{"formula": "rhombohedral CsO₃Br", "sg": "R3m, No. 160", "experiment": "a = 6.47, c = 8.18 Å (G0_7 type)", "xc": "r²SCAN", "a-axis lattice constant [Å]": 6.510, "cell parameter along the c axis [Å]": 8.203, "D_calc [g/cm^3]": 4.315, "mean nearest-neighbor separation [Å]": 1.982, "mean Cs–neighbor distance (9 nearest neighbors) [Å]": 3.274}
{"formula": "zinc-blende InP", "sg": "F-43m", "case": "-1% uniaxial strain along [111]", "experiment": "unstrained InP (F-43m): a = 5.87 Å (300 K); unstrained InP (cubic -43m, F-43m): density 4787 kg/m³", "xc": "GGA-PBEsol", "a-axis lattice constant [Å]": 5.864, "D_calc [g/cm^3]": 4.804, "mean nearest-neighbor separation [Å]": 2.533, "distance from phosphorus to the closest atom in its first coordination shell [Å]": 2.533, "distance from phosphorus to the furthest atom in its first coordination sphere [Å]": 2.541, "mean transverse normal strain [%]": 0.240}
{"formula": "orthorhombic VW₃Si₈", "sg": "Immm, No. 71", "xc": "GGA-PBE", "a-axis lattice constant [Å]": 4.535, "lattice parameter b [Å]": 7.859, "cell parameter along the c axis [Å]": 9.073, "D_calc [g/cm^3]": 8.496, "mean nearest-neighbor separation [Å]": 2.586, "closest atom–atom distance [Å]": 2.569}
{"formula": "LiMgPtSn", "sg": "F-43m", "experiment": "a = 6.368 Å (powder X-ray diffraction)", "xc": "GGA-PBEsol", "a-axis lattice constant [Å]": 6.415, "D_calc [g/cm^3]": 8.683, "mean nearest-neighbor separation [Å]": 2.778}
{"formula": "L21 Co₂FeAl", "experiment": "a = 5.73 Å (polycrystal, X-ray diffraction)", "xc": "GGA-PBEsol", "a-axis lattice constant [Å]": 5.624, "D_calc [g/cm^3]": 7.495, "mean nearest-neighbor separation [Å]": 2.435, "closest atom–atom distance [Å]": 2.435}
{"formula": "L12 Pt3Sn", "sg": "Pm-3m", "experiment": "a = 4.01 Å (L1_2, 298 K)", "xc": "GGA-PBEsol", "a-axis lattice constant [Å]": 4.006, "D_calc [g/cm^3]": 18.18, "mean nearest-neighbor separation [Å]": 2.833}
{"formula": "D022 VAl3", "sg": "I4/mmm", "case": "-0.8% uniaxial strain along [110]", "experiment": "unstrained VAl3 (D0_22, I4/mmm): a = 3.78, c = 8.33 Å", "xc": "GGA-PBEsol", "a-axis lattice constant [Å]": 3.724, "cell parameter along the c axis [Å]": 8.257, "D_calc [g/cm^3]": 3.825, "mean nearest-neighbor separation [Å]": 2.622, "distance from vanadium to the closest atom in its first coordination shell [Å]": 2.622, "distance from vanadium to the furthest atom in its first coordination sphere [Å]": 2.780}
{"formula": "fluorite-type LaH2", "sg": "Fm-3m", "experiment": "a = 5.663 Å (fluorite), density 5.14 g/cm³ (fcc)", "xc": "GGA-PBEsol", "a-axis lattice constant [Å]": 5.592, "D_calc [g/cm^3]": 5.354, "mean nearest-neighbor separation [Å]": 2.421}
{"formula": "rock-salt LiCl", "sg": "Fm-3m", "case": "at 7.5 GPa", "experiment": "LiCl (cF8, Fm-3m) at ambient pressure: a = 5.13 Å; LiCl (rock salt, Fm-3m) at ambient pressure: density 2.068 g/cm³ (295 K, X-ray density)", "xc": "GGA-PBEsol", "a-axis lattice constant [Å]": 4.810, "D_calc [g/cm^3]": 2.530, "mean nearest-neighbor separation [Å]": 2.405, "distance from chlorine to the closest atom in its first coordination shell [Å]": 2.405, "distance from chlorine to the furthest atom in its first coordination sphere [Å]": 2.405, "relative change in volume ΔV/V_0 [%]": -14.13}
{"formula": "Hf2TiCN2", "sg": "P3m1", "xc": "GGA-PBE", "a-axis lattice constant [Å]": 3.190, "cell parameter along the c axis [Å]": 7.722}
{"formula": "WMo4", "sg": "C2/m", "case": "Ta substituting for Mo (next to 6 Mo and 2 W), 6.25% Ta", "xc": "r²SCAN", "a-axis lattice constant [Å]": 13.02, "lattice parameter b [Å]": 4.468, "cell parameter along the c axis [Å]": 2.739, "average bond length at the dopant site (8 nearest neighbors) [Å]": 2.754, "atomic volume change ΔΩ/Ω_0 [%]": 0.549}
{"formula": "zinc-blende BP", "sg": "F-43m, No. 216", "case": "+0.5% [111] uniaxial strain", "experiment": "unstrained BP (zincblende, F-43m): a = 4.538 Å (298 K), density 2.94 g/cm³", "xc": "GGA-PBEsol", "a-axis lattice constant [Å]": 4.529, "D_calc [g/cm^3]": 2.988, "mean nearest-neighbor separation [Å]": 1.959, "distance from boron to the closest atom in its first coordination shell [Å]": 1.959, "distance from boron to the furthest atom in its first coordination sphere [Å]": 1.966, "mean transverse normal strain [%]": -0.048}
{"formula": "beta-CsCl", "experiment": "a = 7.1 Å (β (B1), above 730 K), density 3.23 g/cm³ (halite type, high-temperature phase)", "xc": "GGA-PBEsol", "a-axis lattice constant [Å]": 6.900, "D_calc [g/cm^3]": 3.404, "mean nearest-neighbor separation [Å]": 3.450, "mean Cl–neighbor distance (6 nearest neighbors) [Å]": 3.450}
{"formula": "alpha-MoB2", "sg": "P6/mmm", "case": "at 16 GPa", "experiment": "MoB2 (AlB2 type, P6/mmm) at ambient pressure: a = 3.05, c = 3.113 Å (high-temperature form); MoB2 (hexagonal, P6/mmm) at ambient pressure: density 7.78 g/cm³ (theoretical density)", "xc": "GGA-PBEsol", "a-axis lattice constant [Å]": 2.978, "cell parameter along the c axis [Å]": 3.219, "D_calc [g/cm^3]": 7.899, "mean nearest-neighbor separation [Å]": 1.931, "distance from molybdenum to the closest atom in its first coordination shell [Å]": 2.355, "distance from molybdenum to the furthest atom in its first coordination sphere [Å]": 2.355}
{"formula": "cubic Li₄Zn₄AsP₃", "sg": "P-43m, No. 215", "case": "substitutional C impurity at the As site (C_As), 1 of 4 replaced", "xc": "GGA-PBE", "a-axis lattice constant [Å]": 5.741, "average bond length at the dopant site (8 nearest neighbors) [Å]": 2.245, "atomic volume change ΔΩ/Ω_0 [%]": -3.116}
{"formula": "tetragonal Ga₂AlSb₃", "sg": "I-4m2, No. 119", "xc": "GGA-PBEsol", "a-axis lattice constant [Å]": 4.352, "cell parameter along the c axis [Å]": 18.27, "D_calc [g/cm^3]": 5.104, "mean nearest-neighbor separation [Å]": 2.653}
{"formula": "rhombohedral ScIn₂GaO₆", "sg": "R3, No. 146", "case": "substitutional Ge impurity at the Ga site (Ge_Ga), 1 of 4 replaced", "xc": "GGA-PBE", "a-axis lattice constant [Å]": 5.398, "cell parameter along the c axis [Å]": 14.47, "average bond length at the dopant site (6 nearest neighbors) [Å]": 1.981, "atomic volume change ΔΩ/Ω_0 [%]": 0.793}
{"formula": "ZrHfO4", "sg": "I-4m2", "case": "Al substituting for Hf, 1 in 5", "xc": "GGA-PBE", "a-axis lattice constant [Å]": 3.996, "cell parameter along the c axis [Å]": 10.56, "average bond length at the dopant site (6 nearest neighbors) [Å]": 1.954, "atomic volume change ΔΩ/Ω_0 [%]": -2.587}
{"formula": "hcp Hf", "sg": "P63/mmc", "case": "at 6 GPa", "experiment": "Hf (hexagonal, P63/mmc) at ambient pressure: a = 3.2 Å; Hf (α, hexagonal, P63/mmc) at ambient pressure: density 13.31 g/cm³ (293 K)", "xc": "GGA-PBEsol", "a-axis lattice constant [Å]": 3.102, "cell parameter along the c axis [Å]": 4.926, "D_calc [g/cm^3]": 14.44, "mean nearest-neighbor separation [Å]": 3.045, "distance from hafnium to the closest atom in its first coordination shell [Å]": 3.045, "distance from hafnium to the furthest atom in its first coordination sphere [Å]": 3.102}
{"formula": "tetragonal Ca₂ZnN₂", "sg": "I4/mmm, No. 139", "case": "at 16 GPa", "experiment": "Ca2ZnN2 (I4/mmm) at ambient pressure: a = 3.583, c = 12.658 Å (diffraction)", "xc": "GGA-PBEsol", "a-axis lattice constant [Å]": 3.367, "cell parameter along the c axis [Å]": 12.01, "D_calc [g/cm^3]": 4.233, "mean nearest-neighbor separation [Å]": 1.986, "distance from calcium to the closest atom in its first coordination shell [Å]": 2.295, "distance from calcium to the furthest atom in its first coordination sphere [Å]": 2.385}
{"formula": "β-Sn", "sg": "I41/amd", "case": "+2.4% biaxial strain in the (001) plane", "experiment": "unstrained Sn (body-centred tetragonal, I41/amd): density 7.28 g/cm³; unstrained Sn (white tin, tetragonal, I41/amd): a = 5.831, c = 3.182 Å", "xc": "GGA-PBEsol", "a-axis lattice constant [Å]": 5.957, "cell parameter along the c axis [Å]": 3.105, "D_calc [g/cm^3]": 7.154, "mean nearest-neighbor separation [Å]": 3.078, "distance from tin to the closest atom in its first coordination shell [Å]": 3.078, "distance from tin to the furthest atom in its first coordination sphere [Å]": 3.105}
{"formula": "tetragonal EuHfO₂Cl₂", "sg": "P4mm, No. 99", "xc": "GGA-PBEsol", "a-axis lattice constant [Å]": 3.712, "cell parameter along the c axis [Å]": 7.261, "D_calc [g/cm^3]": 7.192, "mean nearest-neighbor separation [Å]": 2.410}
{"formula": "tetragonal Pt₂CuAl", "sg": "P4/mmm, No. 123", "xc": "GGA-PBEsol", "a-axis lattice constant [Å]": 3.940, "cell parameter along the c axis [Å]": 3.496, "D_calc [g/cm^3]": 14.71, "mean nearest-neighbor separation [Å]": 2.634}
{"formula": "tetragonal RuCuAl₂", "sg": "P4/mmm, No. 123", "xc": "GGA-PBEsol", "a-axis lattice constant [Å]": 3.040, "cell parameter along the c axis [Å]": 5.657, "D_calc [g/cm^3]": 6.943, "mean nearest-neighbor separation [Å]": 2.562}
{"formula": "triclinic PtI₂", "sg": "P-1, No. 2", "case": "substitutional Bi impurity at the Pt site (Bi_Pt), 1 of 12 replaced", "xc": "GGA-PBEsol", "a-axis lattice constant [Å]": 6.833, "lattice parameter b [Å]": 6.955, "cell parameter along the c axis [Å]": 8.588, "average bond length at the dopant site (4 nearest neighbors) [Å]": 3.048, "atomic volume change ΔΩ/Ω_0 [%]": 2.271}
{"formula": "beta-SiC", "experiment": "a = 4.359 Å (3C, 300 K), density 3.17 g/cm³ (β, whiskers)", "xc": "GGA-PBEsol", "a-axis lattice constant [Å]": 4.364, "D_calc [g/cm^3]": 3.203, "mean nearest-neighbor separation [Å]": 1.890, "distance from silicon to the closest atom in its first coordination shell [Å]": 1.890, "distance from silicon to the furthest atom in its first coordination sphere [Å]": 1.890}
{"formula": "AlBN2", "sg": "R3m", "case": "+1% uniaxial strain along [0001]", "xc": "GGA-PBEsol", "a-axis lattice constant [Å]": 2.842, "cell parameter along the c axis [Å]": 14.15, "D_calc [g/cm^3]": 3.310, "mean nearest-neighbor separation [Å]": 1.647, "distance from aluminum to the closest atom in its first coordination shell [Å]": 1.808, "distance from aluminum to the furthest atom in its first coordination sphere [Å]": 1.897}
{"formula": "B3 BeSe", "case": "-3.6% [111] uniaxial strain", "experiment": "unstrained BeSe (sphalerite, F-43m): a = 5.13 Å, density 4.315 g/cm³", "xc": "GGA-PBEsol", "a-axis lattice constant [Å]": 5.092, "D_calc [g/cm^3]": 4.432, "mean nearest-neighbor separation [Å]": 2.176, "distance from selenium to the closest atom in its first coordination shell [Å]": 2.176, "distance from selenium to the furthest atom in its first coordination sphere [Å]": 2.215, "mean transverse normal strain [%]": 0.684}
{"formula": "B3 ZnO", "case": "at 2 GPa", "experiment": "ZnO (phase not stated) at ambient pressure: density 5606 kg/m³, or 5.606 g/cm³ (hexagonal); ZnO (zinc-blende, F-43m) at ambient pressure: a = 4.47 Å", "xc": "GGA-PBEsol", "a-axis lattice constant [Å]": 4.539, "D_calc [g/cm^3]": 5.782, "mean nearest-neighbor separation [Å]": 1.965, "distance from zinc to the closest atom in its first coordination shell [Å]": 1.965, "distance from zinc to the furthest atom in its first coordination sphere [Å]": 1.965, "relative change in volume ΔV/V_0 [%]": -1.316}
{"formula": "sulvanite-type Cu₃VSe₄", "experiment": "a = 5.569 Å (sulvanite type)", "xc": "GGA-PBEsol", "a-axis lattice constant [Å]": 5.516, "D_calc [g/cm^3]": 5.515, "mean nearest-neighbor separation [Å]": 2.360}
{"formula": "YSc3O6", "sg": "R3", "case": "+1.6% uniaxial strain along [0001]", "xc": "GGA-PBEsol", "a-axis lattice constant [Å]": 5.467, "cell parameter along the c axis [Å]": 14.68, "D_calc [g/cm^3]": 4.193, "mean nearest-neighbor separation [Å]": 2.099, "distance from yttrium to the closest atom in its first coordination shell [Å]": 2.179, "distance from yttrium to the furthest atom in its first coordination sphere [Å]": 2.414}
{"formula": "marcasite-type RuAs₂", "sg": "Pnnm, No. 58", "experiment": "a = 5.41, b = 6.17 Å (on the paper's own axes), density 8.364 g/cm³ (loellingite, 298 K)", "xc": "r²SCAN", "a-axis lattice constant [Å]": 5.435, "lattice parameter b [Å]": 6.203, "cell parameter along the c axis [Å]": 3.001, "D_calc [g/cm^3]": 8.235, "mean nearest-neighbor separation [Å]": 2.456}